Values from experiment

Experiments find that UNSe (PbFCl type, P4/nmm, 6 atoms per cell) has a unit cell volume of 102.2 Å³.
Experiment gives ScBO3 (R-3c, hexagonal axes, 30 atoms per cell, diffraction) a unit cell volume of 298 Å³.
Experiments find that Ge (Fd-3m, 8 atoms per cell, 298 K) has a unit cell volume of 181.1 Å³.
Experiment gives NaCl (Fm-3m, Z = 4, 298 K) a unit cell volume of 179.4 Å³.
Experiments find that BaZrB2O6 (R3c, hexagonal axes, 60 atoms per cell, diffraction) has a unit cell volume of 784.1 Å³.
Experiment gives SrS (cubic, Fm-3m, Z = 4) a unit cell volume of 218.2 Å³.
Experiments find that P (P-1, 24 atoms per cell, 158 K, diffraction) has a unit cell volume of 635.2 Å³.
Experiment gives C5H9NS2 (P-1, Z = 2, 293 K, diffraction) a unit cell volume of 367.1 Å³.
Experiments find that VO2 (rutile, high-temperature, P42/mnm, 6 atoms per cell, 473 K) has a unit cell volume of 59.36 Å³.
Experiments find that K8TeP8H10O32 (P-1, Z = 1, diffraction) has a unit cell volume of 791.7 Å³.
Experiments find that SrH2 (Pnma, Z = 4, 293 K, diffraction) has a unit cell volume of 179.2 Å³.
Experiment gives Na2Ho2B2TeO10 (P21/c, 34 atoms per cell, 293 K, diffraction) a unit cell volume of 409 Å³.
Experiment gives TaTlGe3O9 (P-6c2, 28 atoms per cell, diffraction) a unit cell volume of 434 Å³.
Experiments find that GdRh (CsCl type, Pm-3m, 2 atoms per cell) has a unit cell volume of 40.71 Å³.
Experiment gives TbSi2Ni10 (P4/nmm, 26 atoms per cell, diffraction) a unit cell volume of 313.5 Å³.
Experiment gives RbAg5S3 (P-6, Z = 6, diffraction) a unit cell volume of 1248 Å³.